Experiment gives Fe2VSn (Fm-3m) a = 5.959 Å (diffraction). With revPBE+D3, we obtain for Fe2VSn [Fm-3m] a cell parameter a of 5.922 Å. With r²SCAN, we obtain for GaCuMn4C2 [P-6m2, #187] an EFG tensor eigenvalue V_zz for Cu of -5.46 ×10²¹ V/m², an asymmetry parameter of the electric field gradient at Cu of 0.00, an unsigned quadrupole coupling constant (QCC) of Cu of 29.1 MHz, a highest Cu NQR frequency of 14.5 MHz, an EFG tensor eigenvalue V_zz for Ga of -9.76 ×10²¹ V/m² and an asymmetry parameter of the electric field gradient at Ga of 0.00. Calculations on C29H32N4O4 [I-4, #82] with HSE06 yield a computed E_g^dir of 4.18 eV and a computed electronic band gap E_g with SOC included of 4.15 eV. With r²SCAN, we obtain for Pt2PdSb2 [R-3m, #166] (under uniaxial strain of -2% in the [1-100] direction) a volume per atom of 20 Å³/atom. With r²SCAN+U, we obtain for HfNiTeO6 [P-31c, #163] a net magnetic moment μ of 0.0 μB per atom. With rVV10, we obtain for ordered Sc2Se1.5S0.5Te [Cm, #8] a formation enthalpy of -1.5 eV per atom. With r²SCAN, we obtain for AgVCl6 [R-3] an effective hole mass parallel to the ab plane of 2.2 m_0 and a hole eff. mass (c direction) of 2.7 m_0. Calculations on HgCuSCl [Pmma, #51] with r²SCAN+rVV10 yield a 3d-projected electron count per Cu site in the occupied bands of 9.8, a barycentre of the filled part of the Cu 3d band referenced to the valence band edge E_v of -1.40 eV, a 5d-projected electron count per Hg site in the occupied bands of 9.9, a barycentre of the filled part of the Hg 5d band referenced to the valence band edge E_v of -7.37 eV, a 3p-projected electron count per S site in the occupied bands of 4.8 and a barycentre of the filled part of the S 3p band referenced to the valence band edge E_v of -4.38 eV. Calculations on Pd3Au2B [Immm] with r²SCAN yield a mean Bader effective charge Q_B of Pd of -0.02 e, a mean Bader effective charge Q_B of Au of -0.12 e and a mean Bader effective charge Q_B of B of 0.32 e. Calculations on Mo3NbB4 [Amm2, #38] with r²SCAN yield an average volume of niobium atoms by Bader partitioning of 11.8 Å^3, an average volume of molybdenum atoms by Bader partitioning of 13.0 Å^3 and an average volume of boron atoms by Bader partitioning of 8.4 Å^3. Calculations on Ag4Mg3 [I4/mmm, #139] with r²SCAN yield a volume per atom of 18 Å³/atom. With r²SCAN+rVV10, we obtain for HgGeSe [P21/m] a maximum phonon frequency of 212 cm-1. With r²SCAN with HSE06 band edges, we obtain for O on Se's site in Tb3ONSe2 [C2/m] (site 4i at 0.21 0 0.15) an unpaired electron number in the q = +1 state of 1 and an unpaired electron number in the q = 0 state of 0.00. Calculations on ScGaAl3N5 [Imm2] with PET-OMat-S (machine-learned potential) yield a formation enthalpy of -1.3 eV per atom. With r²SCAN+rVV10, we obtain for I4/m Nb4N5(100) on P-3m1 Ni2In3(10-10) a separation work of 1.96 J/m2, a shortest nearest-neighbor distance across the interface of 1.82 Å and a V_CPD of -1.20 eV. Calculations on CuRu2La2 [Immm, #71] with r²SCAN yield a 400–700 nm absorption cross section per volume of a sphere in water in the small-particle limit of 11 μm²/μm³ and a 700–1350 nm absorption cross section per volume of a sphere in water in the small-particle limit of 4.5 μm²/μm³. With r²SCAN, we obtain for SnFeW2 [I4/mmm, #139] a net magnetic moment μ of 0.0 μB per atom. With r²SCAN, we obtain for ZnFe2 [I41/amd, #141] a hyperbolic window width of 0.00 eV and an average interband ε₂ between 800 and 2500 nm of 44. Calculations on CeBr2Cl6 [C2/c, #15] with r²SCAN+rVV10 yield a density of 3.00 g/cm³. With HSE06, we obtain for Np2TlRb3Te6 [C2/m, #12] a computed band gap of 0.0 eV. Calculations on La3Al5O12 [Ia-3d] (at 600 K) with r²SCAN yield an upper cut-off frequency enclosing 50% of the integrated spectral thermal conductivity κ(ω) for 100 nm grains of 58 cm-1 and an upper cut-off frequency enclosing 90% of the integrated spectral thermal conductivity κ(ω) for 100 nm grains of 294 cm-1. With r²SCAN, we obtain for the L12 Ni3Ge (111) surface [Pm-3m, #221] (Ni3Ge-terminated, with Ni3Ge beneath) a direction-averaged surface stress (tensile positive) of 3.4 N/m. With r²SCAN+rVV10 with HSE06 band edges, we obtain for PtP2 (110)/HgCdTe2 (100) [zincblende (110)] a valence band offset of PtP2 with respect to HgCdTe2 of -0.07 eV and a conduction band offset of PtP2 with respect to HgCdTe2 of 1.25 eV. With r²SCAN, we obtain for MnBaSe2 [P21/c, #14] a Néel temperature of 119 K, a mean-field ordering temperature of 306 K, a paramagnetic Curie–Weiss temperature of -354 K, an energy width of the spin-wave spectrum of 33 meV and a maximum magnon velocity of 16 km/s. With r²SCAN, we obtain for Ir5VSc2B2 [P4/mbm, #127] a modulus of rigidity (G) of 121 GPa, a modulus of elasticity of 313 GPa, a Poisson ratio (ν) of 0.29, a density of 13.9 g/cm³, a hydrostatic bulk modulus of 252 GPa and a universal anisotropy index A^U of 0.08. With r²SCAN, we obtain for Zr2AlSb3 [P-4m2] a reflectance at 450 nm of 48 %, a reflectance at 550 nm of 46 %, a reflectance at 633 nm of 42 % and a reflectance at 650 nm of 42 %. In experiments on Fe2As (P4/nmm), the bulk modulus is 168.6 GPa (high-pressure synchrotron X-ray diffraction). Calculations on Fe2As [P4/nmm, #129] with vdW-DF3-opt2 yield a bulk modulus K of 156 GPa. Calculations on the TmAu (110)/WC (11-20) interface, fit 2 with r²SCAN+rVV10 yield a separation work of 3.84 J/m2, a shortest nearest-neighbor distance across the interface of 2.29 Å and a V_CPD of -1.26 eV. Calculations on hole-type charge carriers in HgAsP [P3m1, #156] with r²SCAN + SOC (remark: The undoped crystal's own electrons and holes change the coefficient by 10 μV/K or more up to 10¹⁹ per cm³ at 600 K and up to 10¹⁹ at 900 K, and the second set's often at heavier doping and lower temperature too. Those values, of which some even have their sign reversed, hang on the gap, and on giving electrons and holes the same relaxation time. r2SCAN usually makes a gap too narrow. HSE06 gives these bands a gap of 0.61 eV) yield a maximum S²σ/τ at 300 K of 20 ×10¹⁰ W/(m K² s), a maximum S²σ/τ at 600 K of 40 ×10¹⁰ W/(m K² s) and a maximum S²σ/τ at 900 K of 82 ×10¹⁰ W/(m K² s). With r²SCAN+rVV10, we obtain for Ba5ScSe6 [C2/m] an EFG tensor eigenvalue V_zz for Sc of 0.34 ×10²¹ V/m², an asymmetry parameter of the electric field gradient at Sc of 0.77, an unsigned quadrupole coupling constant (QCC) of Sc of 1.79 MHz and a highest Sc NQR frequency of 0.360 MHz. Calculations on In3Ce [Pm-3m, #221] with r²SCAN yield a density of 7.77 g/cm³, an E_hull (compound itself excluded from the hull) of -48 meV per atom and a crystal binding energy relative to isolated atoms of 3.33 eV per atom. Calculations on Zn3PdLa2Ge4 [P-4m2, #115] with r²SCAN yield an unsigned quadrupole coupling constant (QCC) of Pd of 38.2 MHz and a highest Pd NQR frequency of 11.5 MHz.